r2SCAN+rVV10 predicts that Co2 Hf1 Nb4 Se12 in #12 has a net spin moment μS from a spin-orbit calculation of 0.66 μB per formula unit. r2SCAN+rVV10 predicts that 51.4ZrO2·21.5La2O3·17.4Al2O3·9.7SiO2 glass (remark: a learned potential made the glass; this method failed its lab check; its conductivities tend to be low) has a κAF at 600 K of 0.977 W/(m·K). r2SCAN+rVV10 gives Fr2 Ni3 Se4 in #69 a VB1–VB2 splitting of 0.18 eV. PET-OMAD-S (machine-learned potential) gives Si4 Ta2 Ti3 in #14 a frequency of the lowest Γ-point optical mode (negative values denote imaginary frequencies) of 103.5 cm⁻¹. PBE0 predicts that zinc-blende CdS in F-43m has a theoretical E_gap of 2.78 eV. As measured, it has a band gap of 2.42 eV (sphalerite, 298 K). r²SCAN gives Rb2Hg2IrO6 in P-1 an electron effective mass me* (5° off the b-axis) of 3.0 m₀ and a me* at 8° from c of 6.4 m₀. r²SCAN gives Al6 Hf1 V1 in #123 an EFG tensor eigenvalue Vzz for Hf of -7.76 ×10²¹ V/m², a hafnium electric field gradient (EFG) asymmetry parameter of 0.00, an unsigned quadrupole coupling constant (QCC) of Hf of 633 MHz, a highest nuclear quadrupole resonance frequency of hafnium of 136 MHz, an EFG tensor eigenvalue Vzz for V of -4.81 ×10²¹ V/m² and a vanadium electric field gradient (EFG) asymmetry parameter of 0.00. r2SCAN-L predicts that WC-type zirconium monotelluride has a cell volume per atom of 24.3 Å³/atom. Measurements on it find a volume of 23.63 Å³/atom (diffraction). PBEsol+DMFT predicts that Al2 Co4 Cr1 Ni1 in #166 has a theoretical E_gap of 0.00 eV. PBEsol predicts that Ag1 Ca1 Pb2 in #129 has a ΔEf of -0.29 eV per atom. r2SCAN with spin–orbit coupling predicts that (NH4)2H2P2O6 in Pccn has a valence-band spin splitting Δv of 0.00 meV, a coefficient α of the SOC-induced valence-band spin splitting of 0.00 eV Å, a spin-splitting energy ΔE (CB) of 0.00 meV and a spin-splitting strength α in the conduction band of 0.00 eV Å. AM05 predicts that Al2 Fe1 Hg2 Mn3 in #69 (remark: doubtful: it includes the strain energy of another functional's geometry) has a ΔEf of 0.12 eV per atom. r2SCAN+rVV10 predicts that Ba1 Bi4 In1 in #216 has an interband contribution to ε2 at 0.5 eV of 158, an interband contribution to ε2 at 0.75 eV of 68, an interband contribution to ε2 at 1 eV of 37, an interband contribution to ε2 at 1.25 eV of 24, an interband contribution to ε2 at 1.5 eV of 22 and an interband contribution to ε2 at 2 eV of 18. HSE06 predicts that Cu2 Ge1 Te4 Tl2 in #42 has a theoretical minimum vertical gap between the valence and conduction bands of 0.70 eV, a theoretical energy gap including spin-orbit interaction of 0.54 eV and a theoretical minimum direct band gap with spin-orbit coupling of 0.57 eV. r2SCAN with HSE06's shift predicts that Ge13Sb33Te54 glass (remark: a learned potential made the glass; this method failed a lab check: Tauc gap, between like materials) has a theoretical Tauc gap of 0.593 eV. LDA gives Fe1 Pt2(0 0 1) surface in #141 (17.2 Å film) a net magnetization of 1.25 μB per atom. r2SCAN+rVV10 gives Bi3 In3 Se8 in #166 a mean on-site force constant Φii of Bi of 76 N/m, a mean on-site force constant Φii of In of 82 N/m and a mean on-site force constant Φii of Se of 69 N/m. r²SCAN predicts that Cd1 N1 P1 Pu1 in #166 has a Pu 6d projected DOS at the Fermi level (states/eV per Pu atom) of 0.058, a Pu 5f projected DOS at the Fermi level (states/eV per Pu atom) of 0.48, a Cd 4d projected DOS at the Fermi level (states/eV per Cd atom) of 0.005, a P 3p projected DOS at the Fermi level (states/eV per P atom) of 0.077 and a N 2p projected DOS at the Fermi level (states/eV per N atom) of 0.014. r2SCAN with spin–orbit coupling gives Cd1 O2 Zn1 in #33 (remark: The undoped crystal's own electrons and holes change the coefficient by 10 μV/K or more up to 10¹⁹ per cm³ at 600 K and up to 10²⁰ at 900 K, and the second set's often at heavier doping and lower temperature too. Those values, of which some even have their sign reversed, hang on the gap, and on giving electrons and holes the same relaxation time. r2SCAN usually makes a gap too narrow. HSE06 gives these bands a gap of 1.59 eV) a thermoelectric power of the undoped crystal at 300 K of -678 μV/K, a thermoelectric power of the undoped crystal at 600 K of -328 μV/K and a thermoelectric power of the undoped crystal at 900 K of -218 μV/K. r2SCAN+rVV10 with HSE06 band edges gives a hydrogen interstitial defect (H_i) in Bi1 Ga1 In2 S6 in #11 (in the growth that favours it most) a ΔEf(q = +1) with the Fermi energy at the VBM of -0.40 eV and a ΔEf(q = -1) with the Fermi energy at the VBM of 3.35 eV. r²SCAN predicts that Au1 Ni3 Sn2 in #194 (+0.75% biaxial strain in the (0001) plane) has an a of 5.139 angstrom, a c-axis length of 8.745 angstrom, a density of 10.14 g/cm³, an avg. NN distance rNN of 2.594 angstrom, a shortest Ni–neighbor distance in the first coordination shell of 2.569 angstrom and a distance from nickel to the furthest atom in its first coordination sphere of 2.642 angstrom. evGW0@r2SCAN predicts that B2 Cd1 O6 Sr2 in #12 has a theoretical E_gap of 5.74 eV. r2SCAN+U predicts that Ni2 O4 Sr1 in #11 (at 300 K) has a median free path of the heat carriers of 18 nm, a median phonon group velocity (heat-carrying modes) of 2.9 km s⁻¹ and a κ-weighted median phonon relaxation time of 5.4 ps. r²SCAN gives Ag1 Ir3 V2 in #123 a ΔEf of -0.30 eV per atom.